Calculated properties

Within r2SCAN, orthorhombic KCu₂VSe₄ (Ama2) is found to have a static dielectric constant κ of 12.6.

Within r2SCAN, Sn migration by the vacancy mechanism in InP (F-43m) (zinc-blende, on In's site, paired with a vacancy of In, charge -2) is found to have a migration barrier for 3D diffusion of 1.96 eV and an energy at the top of the highest solute-atom jump of 1.96 eV.

Within r2SCAN, orthorhombic ScGa (Cmcm) is found to have a phonon free energy at 50 K of 31 meV per atom, a phonon free energy at 100 K of 28 meV per atom, a phonon free energy at 200 K of 10 meV per atom, a phonon free energy at 298 K of -19 meV per atom, a phonon free energy at 600 K of -149 meV per atom and a phonon free energy at 1000 K of -382 meV per atom.

tetragonal NbRu₂Pt (P4/mmm) was studied in PET-MAD-S 1.6 (machine-learned potential), where its lowest ω_opt(Γ) (< 0 if imaginary) equals 110.8 cm-1.

Within HSE06, monoclinic Na₂Hf₂O₅ (C2/m) (+1.5% axial strain along [100] at fixed cross-section) is found to have a computed lowest direct bandgap of 5.047 eV.

cubic TmCd₃ (Pm3̄m) was studied in PBEsol+U, where its density of states N(E) averaged over approximately EF ± 0.2 eV equals 2.329 states/eV per atom, its average band velocity magnitude at EF equals 1.992 10⁵ m/s, its spin polarization ratio near the Fermi energy equals -76.25 % and its maximum local spin moment equals 1.191 μB.

When GaAl2N3 (alloy, P63mc) is measured, the band gap is 4.87 eV (film, optical transmittance and reflectance). Within HSE06, GaAl2N3 (Imm2) (at 10 GPa) is found to have a computed lowest direct bandgap of 4.642 eV.

Within r2SCAN+rVV10, monoclinic Tl₂HfI₂Br₄ (C2/m) is found to have a computed energy band gap of 2.89 eV.